MnGa2GeN4 (I-42m), temperature: 300 / r2SCAN+rVV10 (remark: without scattering by spins) / highest principal lattice thermal conductivity (LTC) at 300 K from an r2SCAN phonon BTE calculation: 95.46 W/(m K) / direction-averaged phonon thermal conductivity of the isotopically pure crystal at 300 K from the Boltzmann transport equation with r2SCAN: 97.52 W/(m K) / κ_lat along the a axis at 300 K from the phonon Boltzmann equation in r2SCAN: 89.92 W/(m K) / b-axis lattice thermal conductivity at 300 K from the Boltzmann transport equation with r2SCAN: 89.92 W/(m K) / κph ∥ c (300 K, BTE, r2SCAN): 95.46 W/(m K)
BaTh2S5 (P21/c) / r2SCAN+rVV10 / highest principal lattice thermal conductivity (LTC) at 300 K from an r2SCAN phonon BTE calculation: 2.39 W/(m K)
Zn2Sc2O5 (R3m) / r²SCAN / highest principal lattice thermal conductivity (LTC) at 300 K from an r2SCAN phonon BTE calculation: 11.79 W/(m K)
wurtz-kesterite Li2ZnSnSe4 / r2SCAN+rVV10 / highest principal lattice thermal conductivity (LTC) at 300 K from an r2SCAN phonon BTE calculation: 5.30 W/(m K)
double perovskite Ca2ScNbO6, temperature: 300 / r²SCAN / highest principal lattice thermal conductivity (LTC) at 300 K from an r2SCAN phonon BTE calculation: 5.26 W/(m K) / direction-averaged phonon thermal conductivity of the isotopically pure crystal at 300 K from the Boltzmann transport equation with r2SCAN: 5.01 W/(m K) / four-phonon scattering rate of heat-carrying phonons normalized to their total rate at 300 K (Boltzmann equation, r2SCAN functional): 10.4 % / phonon mean free path at which the normalized cumulative κL reaches 0.5 (BTE with r2SCAN, T = 300 K): 26.6 nm / κ_lat along the a axis at 300 K from the phonon Boltzmann equation in r2SCAN: 5.01 W/(m K) / b-axis lattice thermal conductivity at 300 K from the Boltzmann transport equation with r2SCAN: 4.74 W/(m K)
2H-LiNbSe2 (P63/mmc), temperature: 300 / r²SCAN / highest principal lattice thermal conductivity (LTC) at 300 K from an r2SCAN phonon BTE calculation: 12.20 W/(m K) / direction-averaged phonon thermal conductivity of the isotopically pure crystal at 300 K from the Boltzmann transport equation with r2SCAN: 9.43 W/(m K) / four-phonon scattering rate of heat-carrying phonons normalized to their total rate at 300 K (Boltzmann equation, r2SCAN functional): 8.1 % / phonon mean free path at which the normalized cumulative κL reaches 0.5 (BTE with r2SCAN, T = 300 K): 27.1 nm / κ_lat along the a axis at 300 K from the phonon Boltzmann equation in r2SCAN: 12.20 W/(m K) / b-axis lattice thermal conductivity at 300 K from the Boltzmann transport equation with r2SCAN: 12.20 W/(m K)
ZnAl2GeAs4 (I-42m), temperature: 300 / r²SCAN / highest principal lattice thermal conductivity (LTC) at 300 K from an r2SCAN phonon BTE calculation: 29.48 W/(m K) / direction-averaged phonon thermal conductivity of the isotopically pure crystal at 300 K from the Boltzmann transport equation with r2SCAN: 30.35 W/(m K) / four-phonon scattering rate of heat-carrying phonons normalized to their total rate at 300 K (Boltzmann equation, r2SCAN functional): 9.7 % / phonon mean free path at which the normalized cumulative κL reaches 0.5 (BTE with r2SCAN, T = 300 K): 339.3 nm / κ_lat along the a axis at 300 K from the phonon Boltzmann equation in r2SCAN: 29.48 W/(m K) / b-axis lattice thermal conductivity at 300 K from the Boltzmann transport equation with r2SCAN: 29.48 W/(m K)
HfZrO4 (P-4m2) / r²SCAN / highest principal lattice thermal conductivity (LTC) at 300 K from an r2SCAN phonon BTE calculation: 3.91 W/(m K)
TlAl3Te5 (R32), temperature: 300 / r²SCAN / highest principal lattice thermal conductivity (LTC) at 300 K from an r2SCAN phonon BTE calculation: 0.69 W/(m K) / direction-averaged phonon thermal conductivity of the isotopically pure crystal at 300 K from the Boltzmann transport equation with r2SCAN: 0.52 W/(m K) / four-phonon scattering rate of heat-carrying phonons normalized to their total rate at 300 K (Boltzmann equation, r2SCAN functional): 9.3 % / phonon mean free path at which the normalized cumulative κL reaches 0.5 (BTE with r2SCAN, T = 300 K): 46.9 nm / κ_lat along the a axis at 300 K from the phonon Boltzmann equation in r2SCAN: 0.42 W/(m K) / b-axis lattice thermal conductivity at 300 K from the Boltzmann transport equation with r2SCAN: 0.42 W/(m K)
SrPb4Se5 (I4/m), temperature: 300 / r2SCAN+rVV10 / highest principal lattice thermal conductivity (LTC) at 300 K from an r2SCAN phonon BTE calculation: 1.42 W/(m K) / direction-averaged phonon thermal conductivity of the isotopically pure crystal at 300 K from the Boltzmann transport equation with r2SCAN: 1.27 W/(m K) / four-phonon scattering rate of heat-carrying phonons normalized to their total rate at 300 K (Boltzmann equation, r2SCAN functional): 11.7 % / phonon mean free path at which the normalized cumulative κL reaches 0.5 (BTE with r2SCAN, T = 300 K): 19.4 nm / κ_lat along the a axis at 300 K from the phonon Boltzmann equation in r2SCAN: 1.19 W/(m K) / b-axis lattice thermal conductivity at 300 K from the Boltzmann transport equation with r2SCAN: 1.19 W/(m K)
Sr4HfO6 (R-3c) / r²SCAN / highest principal lattice thermal conductivity (LTC) at 300 K from an r2SCAN phonon BTE calculation: 3.76 W/(m K)
Si6Sb3As (Pm), temperature: 300 / r2SCAN+rVV10 / highest principal lattice thermal conductivity (LTC) at 300 K from an r2SCAN phonon BTE calculation: 33.39 W/(m K) / direction-averaged phonon thermal conductivity of the isotopically pure crystal at 300 K from the Boltzmann transport equation with r2SCAN: 18.05 W/(m K) / four-phonon scattering rate of heat-carrying phonons normalized to their total rate at 300 K (Boltzmann equation, r2SCAN functional): 8.1 % / phonon mean free path at which the normalized cumulative κL reaches 0.5 (BTE with r2SCAN, T = 300 K): 161.0 nm / κ_lat along the a axis at 300 K from the phonon Boltzmann equation in r2SCAN: 15.98 W/(m K) / b-axis lattice thermal conductivity at 300 K from the Boltzmann transport equation with r2SCAN: 33.39 W/(m K)
GeAsTe (Pnna), temperature: 300 / r2SCAN+rVV10 / highest principal lattice thermal conductivity (LTC) at 300 K from an r2SCAN phonon BTE calculation: 3.29 W/(m K) / direction-averaged phonon thermal conductivity of the isotopically pure crystal at 300 K from the Boltzmann transport equation with r2SCAN: 2.35 W/(m K) / four-phonon scattering rate of heat-carrying phonons normalized to their total rate at 300 K (Boltzmann equation, r2SCAN functional): 10.9 % / phonon mean free path at which the normalized cumulative κL reaches 0.5 (BTE with r2SCAN, T = 300 K): 37.6 nm / κ_lat along the a axis at 300 K from the phonon Boltzmann equation in r2SCAN: 3.29 W/(m K) / b-axis lattice thermal conductivity at 300 K from the Boltzmann transport equation with r2SCAN: 3.00 W/(m K)
AgZnGaTe3 (Cm) / r²SCAN / highest principal lattice thermal conductivity (LTC) at 300 K from an r2SCAN phonon BTE calculation: 3.49 W/(m K) / increase in κL from natural abundance to isotopically pure at 300 K in r2SCAN: 0.95 %
ZnInNS (Pmn21), temperature: 300, grain: 20 / r2SCAN+rVV10 / highest principal lattice thermal conductivity (LTC) at 300 K from an r2SCAN phonon BTE calculation: 32.37 W/(m K) / direction-averaged phonon thermal conductivity of the isotopically pure crystal at 300 K from the Boltzmann transport equation with r2SCAN: 28.87 W/(m K) / four-phonon scattering rate of heat-carrying phonons normalized to their total rate at 300 K (Boltzmann equation, r2SCAN functional): 11.3 % / phonon mean free path at which the normalized cumulative κL reaches 0.5 (BTE with r2SCAN, T = 300 K): 226.4 nm / κ_lat along the a axis at 300 K from the phonon Boltzmann equation in r2SCAN: 32.37 W/(m K) / b-axis lattice thermal conductivity at 300 K from the Boltzmann transport equation with r2SCAN: 23.48 W/(m K)
Zn2GeS4 (I-4), temperature: 300, grain: 20 / r²SCAN / highest principal lattice thermal conductivity (LTC) at 300 K from an r2SCAN phonon BTE calculation: 11.40 W/(m K) / direction-averaged phonon thermal conductivity of the isotopically pure crystal at 300 K from the Boltzmann transport equation with r2SCAN: 11.58 W/(m K) / four-phonon scattering rate of heat-carrying phonons normalized to their total rate at 300 K (Boltzmann equation, r2SCAN functional): 6.4 % / phonon mean free path at which the normalized cumulative κL reaches 0.5 (BTE with r2SCAN, T = 300 K): 146.5 nm / κ_lat along the a axis at 300 K from the phonon Boltzmann equation in r2SCAN: 11.40 W/(m K) / b-axis lattice thermal conductivity at 300 K from the Boltzmann transport equation with r2SCAN: 11.40 W/(m K)
zircon-type hafnium silicate, temperature: 300, grain: 20 / r²SCAN / highest principal lattice thermal conductivity (LTC) at 300 K from an r2SCAN phonon BTE calculation: 22.18 W/(m K) / direction-averaged phonon thermal conductivity of the isotopically pure crystal at 300 K from the Boltzmann transport equation with r2SCAN: 20.40 W/(m K) / four-phonon scattering rate of heat-carrying phonons normalized to their total rate at 300 K (Boltzmann equation, r2SCAN functional): 3.4 % / phonon mean free path at which the normalized cumulative κL reaches 0.5 (BTE with r2SCAN, T = 300 K): 88.6 nm / κ_lat along the a axis at 300 K from the phonon Boltzmann equation in r2SCAN: 19.31 W/(m K) / b-axis lattice thermal conductivity at 300 K from the Boltzmann transport equation with r2SCAN: 19.31 W/(m K); vs measured: thermal conductivity 11 W/(m K) (polycrystal, 295 K)
Ca2V2O7 (P-1) / r²SCAN / highest principal lattice thermal conductivity (LTC) at 300 K from an r2SCAN phonon BTE calculation: 3.15 W/(m K)
MnPo (F-43m), temperature: 300 / r2SCAN+rVV10 (remark: without scattering by spins) / highest principal lattice thermal conductivity (LTC) at 300 K from an r2SCAN phonon BTE calculation: 4.23 W/(m K) / direction-averaged phonon thermal conductivity of the isotopically pure crystal at 300 K from the Boltzmann transport equation with r2SCAN: 4.23 W/(m K) / κ_lat along the a axis at 300 K from the phonon Boltzmann equation in r2SCAN: 4.23 W/(m K) / b-axis lattice thermal conductivity at 300 K from the Boltzmann transport equation with r2SCAN: 4.23 W/(m K) / κph ∥ c (300 K, BTE, r2SCAN): 4.23 W/(m K)
YAgTe2 (P-421m) / r2SCAN+rVV10 / highest principal lattice thermal conductivity (LTC) at 300 K from an r2SCAN phonon BTE calculation: 1.13 W/(m K)
ScSb3Te6 (R-3m) / r2SCAN+rVV10 / highest principal lattice thermal conductivity (LTC) at 300 K from an r2SCAN phonon BTE calculation: 1.89 W/(m K)
monoclinic wolframite scandium niobate / r²SCAN / highest principal lattice thermal conductivity (LTC) at 300 K from an r2SCAN phonon BTE calculation: 10.44 W/(m K)
Lu2CrTh3O12 (Cmmm), temperature: 300 / r²SCAN / highest principal lattice thermal conductivity (LTC) at 300 K from an r2SCAN phonon BTE calculation: 7.16 W/(m K) / direction-averaged phonon thermal conductivity of the isotopically pure crystal at 300 K from the Boltzmann transport equation with r2SCAN: 5.51 W/(m K) / four-phonon scattering rate of heat-carrying phonons normalized to their total rate at 300 K (Boltzmann equation, r2SCAN functional): 7.3 % / phonon mean free path at which the normalized cumulative κL reaches 0.5 (BTE with r2SCAN, T = 300 K): 16.4 nm / κ_lat along the a axis at 300 K from the phonon Boltzmann equation in r2SCAN: 7.16 W/(m K) / b-axis lattice thermal conductivity at 300 K from the Boltzmann transport equation with r2SCAN: 7.09 W/(m K)
HgCd2Te3 (Cc) / r2SCAN+rVV10 / highest principal lattice thermal conductivity (LTC) at 300 K from an r2SCAN phonon BTE calculation: 0.95 W/(m K)
Na2AgSb (Cmcm), temperature: 300 / r2SCAN+rVV10 / highest principal lattice thermal conductivity (LTC) at 300 K from an r2SCAN phonon BTE calculation: 1.87 W/(m K) / direction-averaged phonon thermal conductivity of the isotopically pure crystal at 300 K from the Boltzmann transport equation with r2SCAN: 1.40 W/(m K) / four-phonon scattering rate of heat-carrying phonons normalized to their total rate at 300 K (Boltzmann equation, r2SCAN functional): 13.4 % / phonon mean free path at which the normalized cumulative κL reaches 0.5 (BTE with r2SCAN, T = 300 K): 19.8 nm / κ_lat along the a axis at 300 K from the phonon Boltzmann equation in r2SCAN: 1.12 W/(m K) / b-axis lattice thermal conductivity at 300 K from the Boltzmann transport equation with r2SCAN: 1.21 W/(m K)
W2SbAs3O12 (Pm) / r²SCAN / highest principal lattice thermal conductivity (LTC) at 300 K from an r2SCAN phonon BTE calculation: 7.18 W/(m K)